Calculated properties

PbFe$_{12}$O$_{19}$ (P6$_{3}$/mmc) by HSE06+D3 (remark: D3 may have made this false) → calculated E$_{g}$^dir 3.07 eV
Li4InAsO6 (C2), In vacancy by r²SCAN with HSE06 band edges (remark: further charges may be stable) → photoluminescence linewidth at room temperature for recombination of a conduction-band electron with the defect in charge state -2 0.81 eV
K2InMoF6 (Pmmn) by r²SCAN+U+rVV10 → formation energy relative to the convex hull 99 meV atom⁻¹, ρ 3.46 g/cm3
BiSb$_{3}$Te$_{6}$ (Cm), antimony vacancy defect (VSb), Wyckoff position 2a at (0.19, 0, 0.4), chemical potentials most favourable to the defect by r²SCAN+rVV10 with HSE06 band edges → formation energy at the VBM for charge state +1 1.31 eV, formation energy at the VBM for charge state 0 0.94 eV, formation energy at the VBM for charge state -1 0.94 eV, formation energy at the VBM for charge state -2 0.94 eV, formation energy at the VBM for charge state -3 0.95 eV
CdZnGe2P4 (I-4) by r²SCAN → heat capacity per unit mass at constant volume and 298 K 0.394 J g⁻¹ K⁻¹
Mo$_{2}$NiPt$_{8}$ (C2/m) by r²SCAN → total DOS at the Fermi energy calculated with SOC 0.86 per eV per atom
KNaPa2S5 (I4/mcm) by r²SCAN → volume per atom 24 Å³/atom
Sr2Al(CO3)F5 (P21/c) by r²SCAN → highest infrared-active longitudinal optical mode frequency 1543 cm-1
ScHfCoRh (F-43m) by r²SCAN+SOC → Sc orbital moment for magnetization along the a axis -0.012 Bohr magnetons, Hf orbital moment for magnetization along the a axis -0.003 Bohr magnetons, Co orbital moment for magnetization along the a axis 0.053 Bohr magnetons, Rh orbital moment for magnetization along the a axis 0.022 Bohr magnetons
Cs3Cd2PuBr9 (P-3m1) by r²SCAN+rVV10 → Cd–Br nearest-neighbor distance 2.75 Å, Pu–Br nearest-neighbor distance 2.88 Å, Cs–Br nearest-neighbor distance 3.90 Å
ordered AgGa$_{1.5}$Al$_{0.5}$ (C2/m) by r²SCAN → product of resistivity and electron mean free path along the least favourable axis 22.0 ×10⁻¹⁶ Ω m²
K$_{2}$Ce$_{2}$MnSe$_{6}$ (C2/m) by r²SCAN+rVV10 → effective mass of holes in a direction inclined at 12° to [10−1] 8.1 mₑ, m*$_{h}$,b 9.8 mₑ, effective mass of holes in a direction inclined at 5° to [101] 34 mₑ
V$_{3}$Se$_{2}$S$_{4}$ (P3m1) by HSE → calculated band-gap energy 0.0 eV
Li$_{8}$Cd$_{4}$InSn$_{2}$SbTe$_{16}$ (Pm) by r²SCAN+rVV10 → ΔE$_{f}$ -0.6 eV per atom
IrCuBaO5 (P-1, triclinic) by r²SCAN → elastic tensor component C$_{11}$ 105 GPa, elastic tensor component C$_{12}$ 36.2 GPa, elastic tensor component C$_{13}$ 40.5 GPa, elastic tensor component C$_{22}$ 160 GPa, elastic tensor component C$_{23}$ 63.2 GPa, elastic tensor component C$_{33}$ 127 GPa
Pd15PtBi4 (P4/mmm) by r²SCAN → unscreened plasma energy of the conduction electrons 2.33 eV, unscreened plasma energy (minimum over polarisation directions) 1.85 eV, localized surface plasmon resonance quality factor −ε$_{1}$/ε$_{2}$ at 633 nm 0.22, α$_{s}$ (opaque sample) 35 %, visible transmittance T$_{vis}$ at a film thickness of 10 nm 15 %, spectral width of the hyperbolic regime 0.00 eV
Pd$_{2}$Si (P4/nmm), (100) surface plane, 9.3 Å thick film by r²SCAN → density of states N(E) averaged over approximately E$_{F}$ ± 0.2 eV 0.268 states/eV per atom
BaIrNiCu (R3m) by r²SCAN → volume per atom 21 Å³/atom
Ga$_{2}$AlAsSeS$_{2}$ (Cm) by r²SCAN → highest Γ-point phonon frequency of the simulation cell 433.4 cm-1, formation energy referenced to the Cm phases of Ga$_{2}$AlAsSe$_{3}$ and Ga$_{2}$AlAsS$_{3}$ 11.41 meV atom⁻¹
Mg$_{3}$Ru$_{2}$PtSn$_{3}$ (P-62m) by r²SCAN → DOS at E$_{F}$ 0.42 per eV per atom
Ba$_{5}$Si$_{2}$Te (I4/mcm) by r²SCAN → average Bader volume per Ba atom 34.4 Å3, average Bader volume per Si atom 41.1 Å3, average Bader volume per Te atom 53.7 Å3
ordered Zn$_{0.2}$Cd$_{0.8}$S$_{0.8}$Se$_{0.2}$ (P1), uniaxial strain ε = -1.5% along [010] by Stillinger-Weber (force field) → energy difference ΔE with respect to the unstrained lattice 1.662 meV atom⁻¹, σ (uniaxial, tension positive) -1.464 GPa
Sc3Pt3Zn2 (P63/mcm) by r²SCAN → ε′(633 nm) -6.8, imaginary part of the relative permittivity at 633 nm 15
SmMn$_{4}$Al$_{8}$ (I4/mmm) by r²SCAN (remark: With all its spins parallel, the crystal lies 14 meV per spin above this order in r2SCAN, which is far less than in the model. So its spins don't follow the model, and none of these values can be relied on) → magnon band width 298 meV, spin-wave velocity v$_{sw}$ (maximum) 97 km s⁻¹
InTeS (P2$_{1}$/c), (001) surface plane, top layer InTeS, then InTeS, from the bulk band edges by HSE → CBM depth below vacuum 5.0 eV
LaAgOS (P4/nmm) by r²SCAN+rVV10 → volume per atom 18 Å³/atom; vs expt.: volume 18.53 Å³/atom (diffraction)
InAl$_{2}$N$_{3}$ (Cc), hole transport by HSE06+SOC → peak thermoelectric power factor per relaxation time at room temperature 17 ×10¹⁰ W/(m K² s), peak thermoelectric power factor per relaxation time at 600 K 38 ×10¹⁰ W/(m K² s), peak thermoelectric power factor per relaxation time at 900 K 52 ×10¹⁰ W/(m K² s)
KGaBiH (P3m1) by PET-OMat-S (machine-learned potential) → Voigt–Reuss–Hill shear modulus 12.89 GPa, isotropic Young's modulus in the Voigt–Reuss–Hill (VRH) scheme 31.93 GPa, elastic stiffness c11 54.23 GPa, elastic stiffness c12 16.76 GPa, elastic stiffness c13 8.90 GPa, elastic stiffness c33 23.63 GPa
ordered Hf$_{0.75}$Zr$_{0.25}$As (P3m1) by r²SCAN → bulk elastic modulus 133 GPa
NiCl$_{2}$·2H$_{2}$O (C2/m) by r²SCAN+U+rVV10 → formation energy relative to the convex hull 3 meV atom⁻¹, ρ 2.66 g/cm3; vs expt.: density 2.585 g/cm³ (X-ray density)
Lu$_{2}$Si$_{2}$O$_{7}$ (P2$_{1}$/c) by r²SCAN → Si–O nearest-neighbor distance 1.62 Å, Lu–O nearest-neighbor distance 2.20 Å
CuInAl$_{4}$Se$_{8}$ (C2) by r²SCAN → calculated band-gap energy 1.0 eV